compound & space group & system & functional & theoretical VBM–CBM gap [eV] & observed \\
\hline
SiNF & Pmn2$_{1}$ & - & hybrid DFT (HSE06) & 6.86 & - \\
La5V2O12 & C2/m & spins alternating (110) planes & hybrid DFT (HSE06) & 2.68 & - \\
Hg3ZnS4 & Pmn21 & - & hybrid DFT (HSE06) & 1.07 & - \\
CaLa$_{2}$SnN & P4/mmm & - & HSE12s & 0.00 & - \\
SrThAs2 & R-3m & - & r2SCAN+rVV10 & 0.65 & - \\
CuCoV$_{2}$O$_{7}$ & P1 & - & r2SCAN+U & 0.81 & - \\
Sb$_{3}$Ga$_{3}$N$_{5}$As & P3m1 & +0.5% equibiaxial strain in (0001) & HSE06+D3(BJ) & 0.00 & - \\
La4Sb2AsP & P2/m & - & hybrid DFT (HSE06) & 0.00 & - \\
C$_{5}$H$_{6}$N$_{4}$O & P2$_{1}$ & - & hybrid DFT (HSE06) & 3.17 & - \\
MgGeO3 & P21/m & +3% uniaxial strain along [010], other dimensions held & LMBJ & 5.60 & unstrained MgGeO3 (Pbca): optical gap = 5.68 eV (polycrystal, 295 K, diffuse reflectance) \\
CdMn$_{2}$SnO$_{6}$ & R3 & - & hybrid DFT (HSE06) & 1.61 & - \\
RuGe & Pnma & - & hybrid DFT (HSE06) & 0.00 & RuGe (B20 cubic, P213): band gap = 0.15 eV (ceramic, electrical resistivity) \\